First-principles data

| Compound | Symmetry | System | Functional | Remark | Result | experimental value |
|---|---|---|---|---|---|---|
| AgInHfS3 | Cmcm | - | r2SCAN + spin-orbit coupling | - | spin splitting of the valence band 0.00 meV; linear-in-k valence-band spin-splitting parameter 0.00 eV Å; spin-orbit-induced spin splitting in the conduction band 0.00 meV; spin-splitting parameter α of the conduction band 0.00 eV Å | - |
| NbNi5 | F-43m, #216 | - | PET-OMat-S (machine-learned potential) | - | lowest zone-center optical phonon frequency (negative if imaginary) 73.47 cm⁻¹ | - |
| Sr2TiO4(001)–TiAl(101) interface | - | - | r2SCAN+rVV10 | - | interfacial spacing d 2.36 Å | - |
| Sr2NiGe2 | C2/m, #12 | (010) surface, d_slab = 6.4 Å | HSE | doubtful: it includes the strain energy of another functional's geometry | surface energy per unit area 0.87 J/m2 | - |
| LiIn(IO3)4 | P-1, #2 | - | r2SCAN+rVV10 shifted to the HSE06 gap | - | photon energy at which the direct absorption coefficient reaches 1 μm⁻¹ 4.72 eV; computed absorption onset energy minus bandgap 0.05 eV; photon energy at which the direct absorption coefficient reaches 10 μm⁻¹ 5.11 eV; α_dir(589 nm) 0.00 per μm; theoretical maximum power conversion efficiency of a 0.5 μm thick solar cell from direct absorption 0.0 % | - |
| V3Ni2Si | Fd-3m, #227 | - | GGA-PBEsol | - | formation energy from the elements -0.33 eV atom⁻¹ | - |
| L1₁-ordered PtCu | - | +1.6% (10-10) biaxial strain, out-of-plane dimension fixed | GGA-PBEsol | - | density of states within about 0.2 eV of the Fermi energy 0.434 states/eV per atom; average Fermi velocity 7.300 10⁵ m/s; E(ε) − E(0) 10.13 meV per atom; average in-plane stress (tensile positive) 7.541 GPa | - |
| Ta2Co3Ga | P63/mmc | (10-12) surface | RPBE | - | N adsorption energy (RPBE) -1.08 eV | - |
| CoPtGe2 | P2_1/m, #11 | substitutional Fe on the Co site, 1 out of 8 | SevenNet-l3i5 (machine-learned potential) | - | substitution energy E_sub 0.18 eV | - |
| SrNi5Si3 | Cmcm, #63 | - | r²SCAN | - | absorption cross section per particle volume (C_abs/V) for a small sphere immersed in water, 400 to 700 nm 22 μm²/μm³; absorption cross section per particle volume (C_abs/V) for a small sphere immersed in water, 700 to 1350 nm 5.1 μm²/μm³ | - |
| magnesium tetrafluoroborate | C2/m, #12 | - | HSE | - | computed smallest direct band-gap energy E_g,dir 10.94 eV; computed E_g^SOC 10.82 eV | - |
| strontium carbide-I | - | - | BEEF-vdW | - | lattice constant a 4.151 Å; c lattice constant 6.837 Å | a = 4.11 Å |
| Sc3Te | P4/mmm, #123 | - | r²SCAN | - | computed E_g^SOC 0.00 eV | - |
| LaSn2Se4 | Cmcm, #63 | - | r2SCAN+rVV10 | - | electric field gradient V_zz at La 11.6 ×10²¹ V/m²; electric field gradient asymmetry η at the lanthanum nucleus 0.77; magnitude of e²qQ/h at the La site 57.9 MHz; highest zero-field quadrupole resonance frequency of the La nuclei 11.6 MHz; electric field gradient V_zz at Sn -6.04 ×10²¹ V/m²; electric field gradient asymmetry η at the tin nucleus 0.24 | - |
| Sr2FeAlO6 | P4/mmm, #123 | - | r2SCAN+U | - | magnetic moment 0.41 Bohr magnetons per atom | - |
| BaAg(CO3)2 | C2/c, #15 | - | r²SCAN | - | electron m* (∥ a) 1.7 m_e; effective electron mass along c* 9.8 m_e; effective mass of electrons along the crystallographic b axis 26 m_e | - |